- HT-TiPtGe (space group Pnma): r2SCAN mass per unit volume 11.22 g/cm3, energy relative to competing phases 131 meV/atom, cohesive energy of the solid 5.59 eV per atom, electronic density of states at the Fermi level N(EF) 0.12 per eV per atom
- tetragonal Mg2HgF6 (space group P42/mnm): r2SCAN+rVV10 mass per unit volume 5.38 g/cm3, energy relative to competing phases 56 meV/atom, cohesive energy of the solid 4.15 eV per atom
- cubic Cr23C6 (space group Fm-3m): r2SCAN mass per unit volume 6.85 g/cm3 [expt.: density 6.98 g/cm³ (X-ray)]
- tetragonal Sr5P2O2 (space group P4/nmm): r2SCAN mass per unit volume 3.95 g/cm3, energy relative to competing phases 57 meV/atom, cohesive energy of the solid 4.37 eV per atom
- M-YTaO4: r2SCAN mass per unit volume 7.535 g/cm3, mean nearest-neighbour (NN) spacing 1.960 Å, lattice constant a 6.990 Å, unit cell dimension b 10.97 Å, cell length c 5.060 Å, ∠(a, c) of the conventional cell 130.7 deg [expt.: b = 10.931 Å (powder X-ray diffraction, on the paper's own axes); YTaO4 (phase not stated): density 7.5 g/cm³ (Nb-activated phosphor)]
- tetragonal Tl2SrF4 (space group I4/mmm): rev-vdW-DF2 mass per unit volume 6.66 g/cm3, energy relative to competing phases 11 meV/atom
- B0.65La0.23Si0.12O1.337N0.149 glass: r2SCAN+rVV10 (remark: a learned potential made the glass) mass density ρm 3.575 g/cm3, Young's modulus (Y) 63.591 GPa, average number of nearest neighbors per cation 4.276, average bond length 1.909 Å, energy of formation -2.734 eV per atom
- 50TiO2–32ZrO2–18HfO2 glass (mol%): r2SCAN+rVV10 (remark: a learned potential made the glass) mass density ρm 5.442 g/cm3, Young's modulus (Y) 127 GPa, average number of nearest neighbors per cation 6.12, average bond length 2.040 Å, energy of formation -3.49 eV per atom
- 75HfO2–13.8La2O3–11.2Sc2O3 glass (mol%): r2SCAN+rVV10 (remark: a learned potential made the glass) mass density ρm 7.802 g/cm3, Young's modulus (Y) 121.158 GPa, average number of nearest neighbors per cation 6.446, average bond length 2.205 Å, energy of formation -3.773 eV per atom
- 81SiO2–19MgO glass (mol%): r2SCAN+rVV10 (remark: a learned potential made the glass) mass density ρm 2.423 g/cm3, Young's modulus (Y) 75.033 GPa, average number of nearest neighbors per cation 4.107, average bond length 1.709 Å, energy of formation -2.952 eV per atom
- FePbTeO6 (space group P312): r2SCAN mass per unit volume 6.690 g/cm3, mean nearest-neighbour (NN) spacing 1.966 Å, lattice constant a 5.079 Å, cell length c 5.406 Å, average Fe-site bond length (6 nearest neighbors) 1.888 Å
- In14Sn8Se78 glass: r2SCAN+rVV10 (remark: a learned potential made the glass) dens. 4.95 g/cm3
- tetragonal ErRhP (space group I41md): r2SCAN mass per unit volume 9.26 g/cm3, energy relative to competing phases 15 meV/atom, electronic density of states at the Fermi level N(EF) 0.41 per eV per atom
- SrAlF6 (space group R-3m): r2SCAN mass per unit volume 3.94 g/cm3
- Mo60Y24Ti16 glass: r2SCAN (remark: a learned potential made the glass) dens. 7.29 g/cm3
- amorphous Ta89Nb11 oxide: r2SCAN+rVV10 (remark: a learned potential made the glass) mass density ρm 7.123 g/cm3, Young's modulus (Y) 91.246 GPa, average number of nearest neighbors per cation 5.613, average bond length 1.955 Å, energy of formation -3.006 eV per atom